Calculated properties

Compound; Symmetry; Case; experimental value; Method; Remark; Result
Pt2PdSe6; P-31m; sheet, 1 layer; -; GGA-PBEsol; doubtful: it includes the strain energy of another functional's geometry; E_f -0.31 eV per atom
monoclinic Y2Ba2O5; C2/m, #12; -4.5% uniaxial strain along [100]; -; MACE-MPA-0 (machine-learned potential); -; volume 17.6 Å3/atom
rhombohedral C5N4; R3c, #161; at 2 GPa; -; HSE06+D3; -; dilatation ΔV/V -14.19 %
rhombohedral CaZrS3O12; R3c, #161; H_i; -; r2SCAN with HSE06 band edges; -; "transition level (1+/1-) above Ev 4.09 eV; transition level (1+/1-) below Ec 1.82 eV"
monoclinic Ti2BaTeO8; C2/m, #12; -; -; r2SCAN meta-GGA; -; electronic band gap at the r2SCAN level without SOC 3.76 eV
orthorhombic FeLuRbO3; Cmcm, #63; -; -; r2SCAN+U; -; VB1–VB2 splitting in the spin channel of the VBM 0.37 eV
Sn2Zn3SeTe4; R-3m; -; -; DFT-LDA; doubtful: it includes the strain energy of another functional's geometry; E_f -0.17 eV per atom
La6S5; C2/m; -; -; r2SCAN+rVV10; -; "La 5d projected DOS at the Fermi level (states/eV per La atom) 0.78; La 4f projected DOS at the Fermi level (states/eV per La atom) 0.15; S 3p projected DOS at the Fermi level (states/eV per S atom) 0.058"
triclinic C14H22Cd2N6O12; P-1, #2; -; -; HSE06 hybrid DFT; -; "computed direct band gap 4.70 eV; computed Eg^SOC 4.66 eV"
rhombohedral Sc7NCl12; R-3, #148; -; -; r2SCAN meta-GGA; -; incompressibility 34 GPa
C9H13N3OSSn; P21; -; -; r2SCAN+rVV10 shifted to the HSE06 gap; -; "direct absorption edge (α = 1 μm⁻¹) 3.07 eV; computed excess of the optical onset over the energy gap 0.04 eV; direct absorption edge (α = 10 μm⁻¹) 3.18 eV; α_dir(589 nm) 0.00 per μm; ideal solar cell efficiency η (thickness L = 0.5 μm, direct absorption) 3.1 %"
trigonal K2RbCs3Sb2; P3m1, #156; (11-20) surface plane, 6.1 Å film; -; GGA-PBEsol; -; surface energy 0.16 J m⁻²
monoclinic IrRh2RuLa8; P2/m, #10; 193Ir Mössbauer effect; -; r2SCAN meta-GGA; -; Ir isomer shift δ (vs. Ir metal) 3.70 mm/s
trigonal GaBP2; P3m1, #156; +2.4% biaxial strain in the (10-10) plane; -; sX-LDA; -; computed minimum direct band gap 1.234 eV
SrWO4; C2/c; Bi substituting for W, 1 in 4; -; r2SCAN meta-GGA; -; "net spin magnetic moment per cell 1 Bohr magnetons; largest local spin magnetic moment μ_spin 0.270 Bohr magnetons"
tetragonal PdSrBN; P4/nmm, #129; -; -; r2SCAN meta-GGA; -; volume 14.8 Å3/atom
monoclinic PtNiCa2O6; P21/c, #14; -; -; r2SCAN+U; -; "modulus of the Ni atomic spin moment with SO coupling 1.56 Bohr magnetons; modulus of the Pt atomic spin moment with SO coupling 0.36 Bohr magnetons; modulus of the O atomic spin moment with SO coupling 0.11 Bohr magnetons; spin contribution to the total magnetic moment with SOC 0.43 μB per formula unit"
Sr2Mn(BO3)2; C2/m; -; -; r2SCAN+U and HSE06; -; "electronic dielectric constant 3.10; ionic dielectric constant 8.06; real part of the refractive index 1.76; birefringence 0.080; sub-gap reflectivity R 0.076; optical polarizability 12.8 Å³ per formula unit"
monoclinic C14H14N4O4Zn; Cc, #9; -; -; r2SCAN+rVV10; -; "n(N 2p) per atom summed over filled states 3.7; occupied N 2p band center relative to the valence band maximum -5.23 eV; n(H 1s) per atom summed over filled states 0.7; occupied H 1s band center relative to the valence band maximum -6.12 eV"
tetragonal PtCa3Ba; I4mm, #107; -; -; r2SCAN+rVV10; -; volume 38.9 Å3/atom
orthorhombic VTiB4; Immm, #71; -; -; GGA-PBEsol; -; "longitudinal sound speed in the polycrystalline material 11.38 km/s; shear sound speed (polycrystalline) 7.355 km/s; Debye temperature from elastic constants 1201 K"
TaNbO5; Cc; -; -; r2SCAN meta-GGA; -; "position of the strongest infrared absorption band 599 1/cm; intensity of the strongest IR band 2847 km/mol; total IR intensity 14741 km/mol; ωLO,max 1001 1/cm"
rhombohedral SmCeN2; R-3m, #166; -; -; r2SCAN meta-GGA; -; "n(N 2p) per atom summed over filled states 4.0; centre of gravity of the occupied N 2p states with respect to the Fermi energy -2.83 eV"
monoclinic CrCoY2O6; P21/c, #14; (010) surface plane, top layer 2 O, then Y, from the bulk band edges; -; r2SCAN+U; -; surface ionization energy 5.62 eV
triclinic Cu5Pd4Nb; P-1, #2; -; -; r2SCAN meta-GGA; -; (ρλ)_max (worst transport axis) 21.9 ×10⁻¹⁶ Ω m²
spinel Co3Se4; Fd-3m, #227; -; -; r2SCAN meta-GGA; -; "elastic stiffness constant C11 146 GPa; elastic stiffness constant C12 61.1 GPa; elastic stiffness constant C44 54.7 GPa"
orthorhombic Zn2AuAg2; Immm, #71; -; -; r2SCAN meta-GGA; -; "plasma frequency 7.81 eV; RMS Fermi velocity 12.4 ×10⁵ m/s; ρλ 10.4 ×10⁻¹⁶ Ω m²; ħω_p,min 6.94 eV; maximum plasma energy ħω_p 8.25 eV; product of bulk resistivity and mean free path (ρ0λ) along the optimal axis 9.58 ×10⁻¹⁶ Ω m²"
monoclinic FeLiP2O7; P21, #4; (011) surface plane; -; r2SCAN+U; may be polar; surface energy 0.73 J m⁻²
rhombohedral NaCsS; R-3m, #166; -; NaCsS (P4/nmm): volume = 30.43 Å³/atom (diffraction); GGA-PBEsol; -; volume 33.2 Å3/atom
HfZr2Se6; P-3m1; -; -; r2SCAN + spin-orbit coupling; The undoped crystal's own electrons and holes change the coefficient by 10 μV/K or more up to 10¹⁸ per cm³ at 600 K and up to 10¹⁹ at 900 K, and the second set's often at heavier doping and lower temperature too. Those values hang on the gap, and on giving electrons and holes the same relaxation time. r2SCAN usually makes a gap too narrow. HSE06 gives these bands a gap of 0.82 eV; "σ/τ (undoped, 300 K) 0.00021 ×10¹⁸ per Ω m s; σ/τ (undoped, 600 K) 0.080 ×10¹⁸ per Ω m s; σ/τ (undoped, 900 K) 0.75 ×10¹⁸ per Ω m s"
tetragonal ZnAuHfSc; P4mm, #99; -; -; PET-OMAD-S (machine-learned potential); -; lowest optical phonon frequency at Γ (imaginary shown as negative) 85.80 1/cm
half-Heusler BiPtY; -; -; -; r2SCAN+rVV10; -; DOS at EF 0.010 per eV per atom